Simulation summary

r2SCAN gives HgPdGd (#189) a mean atomic volume of 22 Å3/atom.
r2SCAN gives GaAlIn₂Se₄ (#1) (+0.8% equibiaxial strain in (010)) a direction-averaged hole mass m_h (harmonic mean) of 0.310 m0.
PET-OMat-S (machine-learned potential) predicts that ordered In₀.₃₇₅Ga₀.₆₂₅P (#156) has a lowest ω_opt(Γ) (< 0 if imaginary) of 31.69 cm⁻¹, an isotropic average of the lattice thermal conductivity tensor at room temperature of 28.31 W/(m K), a 300 K lattice thermal conductivity (LTC) transverse to the c axis of 33.00 W/(m K), a lattice contribution to the c-axis thermal conductivity at room temperature of 18.95 W/(m K) and a κ_l,avg (300 K, no isotope scattering) of 29.01 W/(m K).
r2SCAN predicts that Zn₅PdZr₆ (#71) has a number of 4d electrons per zirconium atom in filled states of 3.4, a centroid of the occupied Zr 4d PDOS (E_F = 0) of -1.80 eV, a number of 4d electrons per palladium atom in filled states of 9.2, a centroid of the occupied Pd 4d PDOS (E_F = 0) of -3.67 eV, a number of 3d electrons per zinc atom in filled states of 9.9 and a centroid of the occupied Zn 3d PDOS (E_F = 0) of -7.34 eV.
r2SCAN+U gives K₂Co(H₂P₂O₇)₂·2H₂O (#2) a bulk-to-shear modulus ratio of 1.84, a longitudinal sound velocity v_L of 4.21 km s⁻¹, a shear wave velocity of 2.36 km s⁻¹, a v_m of 2.63 km s⁻¹, a Debye temperature θ_D of 347 K and a theoretical minimum κ_L of 0.98 W/(m K).
r2SCAN+rVV10 gives amorphous Sb₃₈Se₂₈Te₃₄ (remark: a learned potential made the glass) a material density of 5.552 g/cm^3, a Young's modulus of elasticity of 19.356 GPa, a mean coordination of 2.630, an average nearest-neighbor bond length of 2.778 angstrom and a formation energy relative to the pure elements of -0.083 eV atom⁻¹.
r2SCAN predicts that wurtzite-derived Mg₂PN₃ has a temperature coefficient of the conduction band edge at room temperature (fixed lattice) of -0.33 meV/K, a conduction band edge shift due to zero-point motion in a fixed cell of -201 meV and a conduction band edge shift at room temperature (fixed lattice) of -252 meV.
r2SCAN + SOC gives hole transport in GaNaH₃BP₂O₁₀ (#15) (remark: The holes are so heavy that they may hop rather than move in bands, which the calculation assumes) a S (900 K, doping 1e+18 cm⁻³) of 876 μV/K, a S (900 K, doping 1e+19 cm⁻³) of 678 μV/K, a S (900 K, doping 1e+20 cm⁻³) of 480 μV/K and a S (900 K, doping 1e+21 cm⁻³) of 281 μV/K.
HSE06 predicts that trithorium tetranitride (#166) has an E_f of -1.7 eV atom⁻¹. As measured, Th3N4 (R-3m) has a formation enthalpy of -1315 kJ/mol (298.15 K, National Bureau of Standards evaluation of thermochemical measurements).
r2SCAN predicts that GaZn₂NiLa (#123) has a lightness (L*) of 79, a CIELAB a* (+ red, − green) of -5, a b* value of 4 and a chroma (C*_ab) of 7.
r2SCAN predicts that IrAsSe (#29) (at 300 kelvin) has a median mean free path (MFP) of heat-conducting phonons of 130 nm, a median heat-carrier speed of 2.9 km s⁻¹ and a median phonon lifetime (heat-carrying modes) of 40 ps.
r2SCAN+rVV10 gives the (100) surface of P2O5 (Pnma) a surface energy σ of 0.1 J m⁻².
HSE06 predicts that ZrFeLi₄O₆ (#5) has a highest Fe on-site moment magnitude within atom-centered spheres of 3.32 μ_B.
r2SCAN with HSE06 band edges predicts that Si on B's site in Ba2(BO3)Br (P-3m1) has an unpaired-spin count for q = +1 of 0.00, an unpaired-spin count for q = 0 of 1 and an unpaired-spin count for q = -1 of 0.00.
r2SCAN gives beta-BiFeO3 (Pnma) an E_f of -1.5 eV atom⁻¹.
r2SCANh gives Nb₇ZrHgAg₇O₂₄ (#146) a high-frequency dielectric constant of 5.52, a wavenumber of the lowest optical phonon at the Γ point of 54 cm⁻¹ and a frequency of the highest optical mode at the Γ point (LO–TO splitting included) of 898 cm⁻¹.
r2SCAN predicts that Sc4Pt3Zn (R-3m) has a density of states at the Fermi level of 0.60 per eV per atom.
HSE06 predicts that NbMnSr₂O₆ (#87) has a calculated E_g (direct) of 2.34 eV.
HISS gives VMoTa₂C₄ (#25) a calculated E_g of 0.0 eV.
a dielectric-dependent hybrid + SOC gives the interface of β-Al₀.₂₅In₀.₂₅Ga₁.₅O₃ with β-Al₀.₅In₀.₂₅Ga₁.₂₅O₃ on β-Al₀.₂₅In₀.₂₅Ga₁.₅O₃(−201) (remark: this method failed a lab check: barrier for holes) a barrier height for holes going from β-Al₀.₂₅In₀.₂₅Ga₁.₅O₃ to β-Al₀.₅In₀.₂₅Ga₁.₂₅O₃ of -0.054 eV.
r2SCAN gives Ga₅Zn₃Sr₂ (#72) an unscreened plasma energy of the conduction electrons of 4.96 eV, a minimum unscreened ħω_p over polarizations of 4.71 eV, an energy of the lowest plasmon mode of 12.59 eV, a −ε′/ε″ (633 nm) of 0.17, a percentage of solar radiation absorbed by an opaque slab of 37 % and a visible light transmission (VLT) through a 10 nm film of 23 %.
r2SCAN with HSE06 band edges predicts that the oxygen vacancy in BaGeSi₃O₉ (#188) (6k site at (0.41, 0.26, 0.25)) (remark: further charges may be stable) has a charge-state transition level (+2/+1) referenced to the VBM of 2.53 eV, a charge-state transition level (+2/+1) under the CBM of 3.47 eV, a charge-state transition level (+1/0) referenced to the VBM of 2.54 eV and a charge-state transition level (+1/0) under the CBM of 3.45 eV.
r2SCAN+rVV10 predicts that Ta₂Se (#129) has a mean atomic volume of 19 Å3/atom. As measured, Ta2Se (P4/nmm) has a volume of 18.67 Å³/atom (diffraction).
r2SCAN+rVV10 predicts that UNa₂Cs₂Se₄ (#12) has a mean atomic volume of 32 Å3/atom.
r2SCAN+rVV10 gives RuPr₆Br₁₀ (#2) an elastic tensor component C44 of 11.7 GPa, an elastic tensor component C55 of 9.8 GPa, an elastic tensor component C66 of 9.6 GPa, an elastic tensor component C14 of 1.6 GPa, an elastic tensor component C15 of 0.7 GPa and an elastic tensor component C16 of -1.3 GPa.
BLYP gives ZnAgAu₂ (#123) an electronic DOS in a window of about ±0.2 eV centered on the Fermi energy of 0.274 states/eV per atom and a mean magnitude of the group velocity on the Fermi surface of 11.65 10⁵ m/s.
r2SCAN+U predicts that UKRbCl₆ (#163) has an occupied U 5f band center relative to the valence band maximum of -0.77 eV, a number of 3p electrons per chlorine atom in filled states of 5.5 and an occupied Cl 3p band center relative to the valence band maximum of -2.32 eV.
r2SCAN gives scandium trialuminide (#139) an ε_2 at 3 eV excluding the intraband (Drude) term of 18 and an ε_2 at 5 eV excluding the intraband (Drude) term of 10.
r2SCAN+rVV10 gives Sn(100) on ZrC(110) (rock salt structure) a film–substrate separation of 2.27 angstrom.
G0W0 with spin-orbit coupling predicts that orthorhombic potassium metaniobate has a calculated E_g of 3.5 eV.
r2SCAN+rVV10 gives Rb2AuI (R-3m) an E_hull of 63 meV atom⁻¹, an atomization energy per atom of 2.65 eV atom⁻¹, a D_calc of 4.62 g/cm^3 and a heat of formation with spin-orbit effects included of -0.881 eV atom⁻¹.
r2SCAN + SOC predicts that GaCo₃Y₂ (#194) has an orbital moment μ_L of Y for spins parallel to the c axis of -0.003 μ_B, an orbital moment μ_L of Co for spins parallel to the c axis of 0.078 μ_B and a cobalt orbital moment m_orb for S ∥ a of 0.080 μ_B.